DFT results

With PBEsol+DMFT, we obtain for CoSi (cobalt monosilicide) (space group P2<sub>1</sub>/c, #14) an electronic heat capacity coefficient γ of 0.618 mJ/(mol K²). As measured, CoSi (P213) has a Sommerfeld coefficient of 1 mJ/(mol K²) (at a low temperature, from the heat capacity, on a single crystal).
Calculations on Pd<sub>3</sub>SbTe (space group Pmc2<sub>1</sub>, #26) with DFT-r2SCAN yield an energy above hull of 88 meV/atom, a cohesive energy of 3.75 eV/atom, a states at Fermi level of 0.57 per eV per atom, an unenhanced Sommerfeld coefficient of 6.70 mJ/(mol K²), a density of 8.81 g/cm³ and a formation energy with spin-orbit coupling of -0.322 eV/atom.
With r2SCAN+U+rVV10, we obtain for Ag4CuCl7 (space group Cm) an energy above hull of 31 meV/atom, a states at Fermi level of 0.52 per eV per atom, an unenhanced Sommerfeld coefficient of 14.8 mJ/(mol K²) and a density of 4.98 g/cm³.
Calculations on the Ni-Ir-Zn compound NiIrZn<sub>2</sub> (space group P4/mmm, #123) with DFT-r2SCAN yield an energy above hull of 0.0 meV/atom, a cohesive energy of 3.94 eV/atom, a states at Fermi level of 0.30 per eV per atom, an unenhanced Sommerfeld coefficient of 2.80 mJ/(mol K²), a density of 12.49 g/cm³ and a formation energy with spin-orbit coupling of -0.246 eV/atom.
With DFT-PBEsol, we obtain for Na3As-type sodium phosphide (Na3P) a lowest optical phonon at the zone centre (negative if imaginary) of 87.31 cm⁻¹, a mean linear thermal expansion coefficient at 300 K of 28.88 10⁻⁶/K, a thermal expansion coefficient across the c axis at 300 K of 34.00 10⁻⁶/K, a thermal expansion coefficient along the c axis at 300 K of 18.64 10⁻⁶/K, a mean Grüneisen parameter at 300 K of 1.343 and a heat capacity at constant pressure at 300 K of 98.08 J/(mol K).
Calculations on the La-Y-In compound LaY<sub>2</sub>In (space group P4/mmm, #123) with DFT-r2SCAN yield an energy above hull of 47 meV/atom, a cohesive energy of 3.97 eV/atom, a states at Fermi level of 0.64 per eV per atom, an unenhanced Sommerfeld coefficient of 6.00 mJ/(mol K²) and a density of 5.74 g/cm³.
With r2SCAN, harmonic, at constant volume, we obtain for Sc<sub>2</sub>RuSi<sub>2</sub> (scandium ruthenium silicide) (space group C2/m, #12) a harmonic heat capacity at 298 K by r2SCAN of 110.5 J/(mol K).
Calculations on a-Ti–Pb–O (23.1 at.% Ti, 15.4 at.% Pb and 61.5 at.% O) with r2SCAN+rVV10 (remark: a learned potential made the glass) yield a vibrational entropy at 300 K of 2.84 k_B per atom and a zero-point energy of 62.9 meV/atom.
Calculations on La2P3N7 (space group C2/c) with DFT-r2SCAN yield an isochoric heat capacity (50 K) of 23 J/(mol K), an isochoric heat capacity (100 K) of 66 J/(mol K), an isochoric heat capacity (200 K) of 136 J/(mol K), an isochoric heat capacity (298 K) of 185 J/(mol K), an isochoric heat capacity (600 K) of 256 J/(mol K) and an isochoric heat capacity (1000 K) of 282 J/(mol K).
With r2SCAN+rVV10, we obtain for ZnMnAl<sub>4</sub>Se<sub>8</sub> (zinc manganese aluminum selenide) (space group P-4, #81) an isochoric heat capacity (50 K) of 104 J/(mol K), an isochoric heat capacity (100 K) of 199 J/(mol K), an isochoric heat capacity (200 K) of 287 J/(mol K), an isochoric heat capacity (298 K) of 318 J/(mol K), an isochoric heat capacity (600 K) of 340 J/(mol K) and an isochoric heat capacity (1000 K) of 346 J/(mol K).
With r2SCAN+rVV10, we obtain for ordered W<sub>0.5</sub>Mo<sub>0.5</sub>Te<sub>0.5</sub>S<sub>1.5</sub> (space group P3m1, #156) an energy above hull of 65 meV/atom, a cohesive energy of 5.07 eV/atom, a states at Fermi level of 0.06 per eV per atom, an unenhanced Sommerfeld coefficient of 0.39 mJ/(mol K²), a density of 7.06 g/cm³ and a formation energy with spin-orbit coupling of -0.703 eV/atom.
Calculations on BiPdSe (space group F-43m) with DFT-r2SCAN yield an energy above hull of 170 meV/atom, a cohesive energy of 3.21 eV/atom, a states at Fermi level of 0.28 per eV per atom, an unenhanced Sommerfeld coefficient of 1.98 mJ/(mol K²), a density of 9.29 g/cm³ and a formation energy with spin-orbit coupling of -0.202 eV/atom. When BiPdSe (padmaite, P213) is measured, the density is 9.86 g/cm³.